{"formula": "ordered CdSe0.75S0.25", "sg": "Cm", "xc": "DFT (PBEsol)", "mean linear thermal expansion coefficient at 300 K [10⁻⁶/K]": 2.857, "mean Grüneisen parameter at 300 K": 0.321, "heat capacity at constant pressure at 300 K [J/(mol K)]": 47.74, "entropy at 298.15 K [J/(mol K)]": 83.40}
{"formula": "Ca3ErGa2", "sg": "Pmc21", "xc": "r2SCAN, quasi-harmonic to first order, at constant pressure, with the electrons' part, if any", "heat capacity at constant pressure at 300 K by r2SCAN [J/(mol K)]": 149.4}
{"formula": "LiBO2", "sg": "Pna2_1", "xc": "PBEsol, harmonic", "ratio of the lowest phonon gap's upper edge to its lower (1 if there is no gap) by PBEsol": 1, "zero-point energy by PBEsol [meV per atom]": 112.2, "vibrational entropy at 298 K by PBEsol [J/(mol K)]": 35.2, "harmonic heat capacity at 298 K by PBEsol [J/(mol K)]": 54.0, "experimental value": "LiBO2 (P21/c): heat capacity = 59.8 J/(mol K) (298.15 K); LiBO2 (monoclinic, P21/c): standard entropy = 51.7 J/(mol K) (298 K)"}
{"formula": "ordered Cs0.5Rb0.5Br", "sg": "P4/mmm", "xc": "PET-OMAD-S (machine-learned potential)", "mean linear thermal expansion coefficient at 300 K [10⁻⁶/K]": 41.34, "mean Grüneisen parameter at 300 K": 1.629, "heat capacity at constant pressure at 300 K [J/(mol K)]": 52.50, "entropy at 298.15 K [J/(mol K)]": 114.42}
{"formula": "half-Heusler MgNiSb", "xc": "DFT (PBEsol)", "lowest optical phonon at the zone centre (negative if imaginary) [cm⁻¹]": 178.1, "mean linear thermal expansion coefficient at 300 K [10⁻⁶/K]": 13.15, "mean Grüneisen parameter at 300 K": 1.697, "heat capacity at constant pressure at 300 K [J/(mol K)]": 72.30, "entropy at 298.15 K [J/(mol K)]": 95.01}
{"formula": "AlB2-type YB2", "sg": "P6/mmm", "case": "at 12 GPa", "xc": "PET-OMAD-S (machine-learned potential)", "entropy at 298.15 K [J/(mol K)]": 41.61}
{"formula": "Na3Zn2SbO6", "sg": "C2/m", "xc": "r2SCAN, harmonic, at constant volume", "harmonic heat capacity at 298 K by r2SCAN [J/(mol K)]": 242}
{"formula": "NaC9", "sg": "Cmmm", "xc": "PET-MAD, harmonic (on a structure that the potential relaxed and DFT didn't)", "ratio of the lowest phonon gap's upper edge to its lower (1 if there is no gap) by a learned potential": 1, "zero-point energy by a learned potential [meV per atom]": 127.8, "vibrational entropy at 298 K by a learned potential [J/(mol K)]": 103, "harmonic heat capacity at 298 K by a learned potential [J/(mol K)]": 120}
{"formula": "BeZn2Se3", "sg": "I-4m2", "xc": "PET-OMAD-S (machine-learned potential)", "lowest optical phonon at the zone centre (negative if imaginary) [cm⁻¹]": 65.15, "mean linear thermal expansion coefficient at 300 K [10⁻⁶/K]": 7.660, "mean Grüneisen parameter at 300 K": 0.839, "heat capacity at constant pressure at 300 K [J/(mol K)]": 136.20, "entropy at 298.15 K [J/(mol K)]": 189.60}
{"formula": "Zr3IrTe3", "sg": "P6_3/m", "xc": "a learned potential, quasi-harmonic to first order, at constant pressure, on a structure that the potential relaxed and DFT didn't", "heat capacity at constant pressure at 300 K by a learned potential [J/(mol K)]": 169.4}
{"formula": "CuAl3", "sg": "I4/mmm", "xc": "PET-OMAD-S (machine-learned potential)", "entropy at 298.15 K [J/(mol K)]": 128.56}
{"formula": "AlN", "sg": "F-43m", "xc": "DFT-LDA", "mean linear thermal expansion coefficient at 300 K [10⁻⁶/K]": 2.869, "mean Grüneisen parameter at 300 K": 0.751, "heat capacity at constant pressure at 300 K [J/(mol K)]": 30.04, "entropy at 298.15 K [J/(mol K)]": 20.12, "experimental value": "AlN (P63mc): linear thermal expansion coefficient = 2.56 10⁻⁶/K (295 K, compiled room-temperature measurements), standard entropy = 20.2 J/(mol K) (single crystal, 298 K); AlN (wurtzite, P63mc): heat capacity = 30 J/(mol K) (300 K)"}
{"formula": "CuScTe2", "sg": "R3m", "case": "temperature: 300", "xc": "self-consistent phonons (a learned potential corrected by r2SCAN, on DFT's structure as the potential relaxed it when warm)", "vibrational free energy at 300 K by SCPH in a potential corrected to r2SCAN [meV per atom]": -42.1, "vibrational entropy at 300 K by SCPH in a potential corrected to r2SCAN [J/(mol K)]": 157.6, "temperature from which it is stable by SCPH in a potential corrected to r2SCAN [K]": 0.0, "anharmonicity σ, without zero-point motion, at 300 K by SCPH in a potential corrected to r2SCAN": 0.27}
{"formula": "SrCu2Si2", "sg": "I4/mmm", "xc": "DFT (PBEsol)", "lowest optical phonon at the zone centre (negative if imaginary) [cm⁻¹]": 91.39, "mean linear thermal expansion coefficient at 300 K [10⁻⁶/K]": 13.47, "mean Grüneisen parameter at 300 K": 1.672, "heat capacity at constant pressure at 300 K [J/(mol K)]": 118.40, "entropy at 298.15 K [J/(mol K)]": 154.45}
{"formula": "half-Heusler TiNiSn", "xc": "PET-OMAD-S (machine-learned potential)", "mean linear thermal expansion coefficient at 300 K [10⁻⁶/K]": 9.056, "mean Grüneisen parameter at 300 K": 1.487, "heat capacity at constant pressure at 300 K [J/(mol K)]": 69.99, "entropy at 298.15 K [J/(mol K)]": 87.60, "experimental value": "linear thermal expansion coefficient = 10.3 10⁻⁶/K (cubic half-Heusler, 295 K, temperature-dependent powder X-ray diffraction)"}
{"formula": "O3-NaScO2", "sg": "R-3m", "xc": "DFT (PBEsol)", "lowest optical phonon at the zone centre (negative if imaginary) [cm⁻¹]": 167.9, "mean linear thermal expansion coefficient at 300 K [10⁻⁶/K]": 13.29, "thermal expansion coefficient across the c axis at 300 K [10⁻⁶/K]": 10.33, "thermal expansion coefficient along the c axis at 300 K [10⁻⁶/K]": 19.19, "mean Grüneisen parameter at 300 K": 1.489, "heat capacity at constant pressure at 300 K [J/(mol K)]": 81.96}